r²SCAN gives HfZrRh2Cu2In2 (space group P-4m2) a λ$_{dip}$ (reflectance) of 620 nm and a R at the reflectance dip of 35 %.
HSE06 gives SrGe2As2 (space group P42mc) a theoretical minimum direct band gap of 0.71 eV and a theoretical band gap with SOC of 0.51 eV.
r²SCAN gives α-manganese selenide (space group Fm$\bar{3}$m) a maximum local magnetic moment of 4.37 μB, a saturation magnetic polarisation J$_s$ of 0.00 T and a min(E$_{non}$-FM) − E$_{FM}$ of -94 meV per magnetic atom.
PBEsol gives PbHgSnS3 (space group P3m1) a mean atomic volume of 23.1 Å³ per atom.
r²SCAN gives tetragonal Nb$_5$VPt$_2$ (space group P$\bar{4}$m2) a ΔH$_f$ of -0.45 eV atom⁻¹.
r²SCAN+U gives hexagonal Na$_6$MnO$_4$ (space group P6$_3$mc) a net magnetic moment μ of 0.45 μB/atom.
sX-LDA predicts that the (1 1 0) face of cubic HfNH (space group F$\bar{4}$3m) (slab thickness = 7.0 Å) (remark: doubtful: it includes the strain energy of another functional's geometry) has a specific surface energy of 1.68 J m-2.
r²SCAN+rVV10 gives rhombohedral Pd$_2$Te$_3$ (space group R$\bar{3}$m) a K$_0$ of 66 GPa.
r²SCAN+rVV10 gives amorphous As16Ge15Te69 (remark: a learned potential made the glass; this method failed its lab check; its conductivities tend to be low) an Allen-Feldman thermal conductivity at 100 K of 0.122 W/m·K, an Allen-Feldman thermal conductivity at 150 K of 0.126 W/m·K, an Allen-Feldman thermal conductivity at 200 K of 0.127 W/m·K, an Allen-Feldman thermal conductivity at 250 K of 0.128 W/m·K, an Allen-Feldman thermal conductivity at 400 K of 0.129 W/m·K and an Allen-Feldman thermal conductivity at 500 K of 0.129 W/m·K.
r²SCAN gives La2AgZn4Al3 (space group P-4m2) a Zn 3d electron count per atom (filled states) of 9.9, a mean energy of the filled zinc 3d states measured from the Fermi level of -7.40 eV, an Al 3p electron count per atom (filled states) of 2.9 and a mean energy of the filled aluminum 3p states measured from the Fermi level of -2.32 eV.
r²SCAN predicts that tetragonal La$_2$Ir$_4$CuGa$_3$ (space group P$\bar{4}$m2) has a Re ε$_r$ at 633 nm wavelength of 4.0 and an imaginary part of the dielectric constant at a wavelength of 633 nm of 25.
optB86b-vdW gives monoclinic LiN$_3$ (lithium azide) (space group C2/m) a K$_0$ of 38 GPa. Measurements on it find a bulk modulus of 19.1 GPa (equation of state).
r²SCAN with HSE06 band edges gives a N interstitial (N$_{\mathrm{i}}$) in β-Ca$_3$Al$_2$N$_4$ a zero-phonon transition energy for electron capture by the q = 0 defect of 1.99 eV, an E$_{rel}$ (e⁻ capture at q = 0) of 0.81 eV, an avg. phonon energy (e⁻ capture at q = 0) of 79 meV, a lower limit on the Huang–Rhys factor for electron capture by a center of charge 0 of 10.3, a classical CC-diagram barrier to nonradiative electron trapping by a defect of charge 0 of 0.42 eV and a luminescence band maximum for radiative capture of an electron by the defect with charge 0 of 1.18 eV.
PBEsol predicts that Ag6Ge2O7 (space group P21) (+2% uniaxial strain along [001], other dimensions held) has an E$_{strain}$ of 1.429 meV per atom and a uniaxial tensile stress (negative in compression) of 1.552 GPa.
LDA (VWN) predicts that tetragonal CdZn$_2$S$_3$ (space group I$\bar{4}$m2) has a theoretical smallest valence-to-conduction band gap at the same k-point of 1.436 eV.
r²SCAN+rVV10 gives CaSbS2F (space group P4/nmm) an E$_{exfol}$ of 28.4 meV/Å², an exfoliation energy per atom of 42 meV per atom, an ionization potential (IP) of the isolated layer of 4.70 eV and a 1L electron affinity of 4.44 eV.